r2SCAN+rVV10 run on Mn3MoAs3 [C2/m] finished: mean atomic volume = 17 Å³ per atom
r2SCAN+rVV10 run on Sc8KB12 [Pmma] finished: mean atomic volume = 14 Å³ per atom
r2SCAN meta-GGA run on NaCrSe2O8 [C2/m] finished: mean atomic volume = 13 Å³ per atom
r2SCAN+U run on Ba2YCu4O8 [Cmmm] finished: mean atomic volume = 14 Å³ per atom [observed: volume = 13.49 Å³/atom (295 K, diffraction)]
DFT (PBEsol) run on MgLiNaSe2 [P3m1] finished: mean atomic volume = 22 Å³ per atom
r2SCAN+rVV10 run on Ca3Sr3GeS8 [R-3m] finished: mean atomic volume = 26 Å³ per atom
HISS run on V2Zn2MgO8 [C2/m] finished: mean atomic volume = 11 Å³ per atom
r2SCAN+rVV10 run on MgZrCoRh [P-42m] finished: mean atomic volume = 15 Å³ per atom
DFT (PBEsol) run on lead tungstate [I4_1/amd] finished: mean atomic volume = 17 Å³ per atom [observed: PbWO4 (I41/a): volume = 14.87 Å³/atom (1 K, diffraction)]
DFT-LDA run on BiSn2SbSe2S3 [Cm] finished: mean atomic volume = 26 Å³ per atom
rSCAN run on Co3VSe4 [P-43m] finished: mean atomic volume = 19 Å³ per atom
r2SCAN+rVV10 run on GaCdAgTe3 [C222] finished: mean atomic volume = 32 Å³ per atom
DFT (PBEsol) run on Ti2Ba3S7 [I4/mmm], at 0.5 gigapascals finished: mean atomic volume = 23 Å³ per atom
PBEsol+D3(BJ) run on HSbS2 [C2/m], +1.6% equibiaxial strain in (010) finished: mean atomic volume = 19 Å³ per atom
r2SCAN+rVV10 run on Ge4Zn2O4Br3Cl [P1], at 2 gigapascals finished: mean atomic volume = 17 Å³ per atom
r2SCAN meta-GGA run on AgBaGe [Pmma] finished: mean atomic volume = 29 Å³ per atom